{"compound": "RhPdPtSi", "space_group": "C2/m", "system": "no spin", "method": "r²SCAN", "shear modulus μ [GPa]": 55, "modulus of elasticity in tension [GPa]": 151}
{"compound": "CsLaSe₂", "space_group": "R3̄m", "method": "r2SCAN+rVV10", "shear modulus μ [GPa]": 20, "modulus of elasticity in tension [GPa]": 50}
{"compound": "KCuO₂", "space_group": "Cmcm", "system": "spin-paired calculation", "method": "r²SCAN", "shear modulus μ [GPa]": 19, "modulus of elasticity in tension [GPa]": 50}
{"compound": "CrH", "space_group": "P6₃/mmc", "method": "r²SCAN", "shear modulus μ [GPa]": 99, "modulus of elasticity in tension [GPa]": 213}
{"compound": "AgPO3", "space_group": "C2221", "system": "no spin", "method": "r2SCAN+rVV10", "shear modulus μ [GPa]": 16, "modulus of elasticity in tension [GPa]": 41.8}
{"compound": "Na₂RuF₆", "space_group": "P3̄1m", "method": "r²SCAN", "shear modulus μ [GPa]": 23, "modulus of elasticity in tension [GPa]": 60}
{"compound": "Na₃Ni₄(BO₃)₄", "space_group": "R3", "method": "r2SCAN+U", "shear modulus μ [GPa]": 27, "modulus of elasticity in tension [GPa]": 70}
{"compound": "Sc₃FeAl₃Si₂", "space_group": "P6̄2m", "method": "r²SCAN", "shear modulus μ [GPa]": 88, "modulus of elasticity in tension [GPa]": 207}
{"compound": "B1 HfC", "experimental value": "shear modulus = 195 GPa (room-temperature experiment of Brown et al. 1966), Young's modulus = 424 GPa (rock salt)", "method": "r²SCAN", "shear modulus μ [GPa]": 195, "modulus of elasticity in tension [GPa]": 463}
{"compound": "Rb2MnTe2", "space_group": "Ibam", "method": "r2SCAN+rVV10", "shear modulus μ [GPa]": 7, "modulus of elasticity in tension [GPa]": 19}
{"compound": "NaZn₄Sb₃", "space_group": "R3̄m", "method": "r2SCAN+rVV10", "shear modulus μ [GPa]": 16, "modulus of elasticity in tension [GPa]": 41}
{"compound": "TaH2", "space_group": "Fm-3m", "method": "r²SCAN", "shear modulus μ [GPa]": 77, "modulus of elasticity in tension [GPa]": 206}
{"compound": "NaRh₆AlSi₃", "space_group": "P6̄m2", "method": "r²SCAN", "shear modulus μ [GPa]": 69, "modulus of elasticity in tension [GPa]": 184}
{"compound": "SrAlSn", "space_group": "P6̄m2", "method": "r²SCAN", "shear modulus μ [GPa]": 29, "modulus of elasticity in tension [GPa]": 70}
{"compound": "BiInTe₂", "space_group": "R3̄m", "method": "r2SCAN+rVV10", "shear modulus μ [GPa]": 25, "modulus of elasticity in tension [GPa]": 61}
{"compound": "CsAgHgO₂", "space_group": "C2/c", "system": "spin-paired calculation", "method": "r2SCAN+rVV10", "shear modulus μ [GPa]": 9, "modulus of elasticity in tension [GPa]": 24}